When Zn2Ni2O5 (P-1) is calculated with r2SCAN+U (remark: the magnetic order is undecided), the max. atomic moment is 1.65 μ_B, the volume magnetization μ_0M is 0.26 T, the absolute DOS spin polarization at E_F is 76 % and the energy gain of the FM state over the most stable alternative spin configuration is 2 meV per magnetic atom.

We ran r2SCAN+rVV10 with HSE06 band edges on N on Te's site in GeSb2Te4 (R3m) (site 3a at 0 0 0.11) and found that its (0/-) CTL above the VBM is 0.00 eV and its (0/-) CTL below the CBM is 0.40 eV.

In experiments on S (Fddd) at ambient pressure, the volume is 26.15 Å³/atom (293 K, diffraction). When sulfur (Pm-3m) (at 1.5 GPa) is calculated with r2SCAN-L, the mean atomic volume is 16.9 Å³/atom.

We ran DFT-r2SCAN on CuSeO3·2H2O (P212121) and found that its C11 is 65.0 GPa, its C12 is 47.2 GPa, its C13 is 41.3 GPa, its C22 is 81.7 GPa, its C23 is 35.1 GPa and its C33 is 53.2 GPa.

We ran r2SCAN+rVV10 on C14H14B2N2O12Pt (P-1) and found that its hole mass along the a-axis is 0.60 m_e.

We ran DFT-r2SCAN on LaY2AlN (P4/mmm) and found that its unscreened plasma energy of the conduction electrons is 3.11 eV, its minimum unscreened plasma energy over polarizations is 2.99 eV, its ħω of the lowest plasmon is 12.15 eV, its interband absorption edge is 0.34 eV, its plasmonic figure of merit −ε′/ε″ at 633 nm is 0.12 and its solar absorptance of an opaque sample is 49 %.

We ran r2SCAN+rVV10 on Hf5Bi4 (I4/m) and found that its N(E_F) including spin-orbit coupling is 0.83 per eV per atom.

When C8H20Cu3N2O14P4 (P-1) is calculated with r2SCAN+rVV10, the maximum phonon wavenumber is 3313 cm^-1, the zone-center wavenumber ν_LO of the highest longitudinal mode is 3313 cm^-1, the average phonon frequency is 1027 cm^-1, the equivalent Debye temperature for the first phonon frequency moment is 1970 K, the largest gap in the phonon spectrum is 1199 cm^-1 and the phonon zero-point energy E_ZP is 190.9 meV/atom.